DFT results

heptachromium tricarbide [Pnma] was studied in PBEsol, where its Cr spin magnetic moment m_s equals 0.00 μB.
HgCr2Se4 [Fd-3m] was studied in AM05, where its Cr spin magnetic moment m_s equals 2.80 μB. Measurements on it find an ordered moment of 3 μB (for Cr, 2 K, saturation magnetization per Cr ion).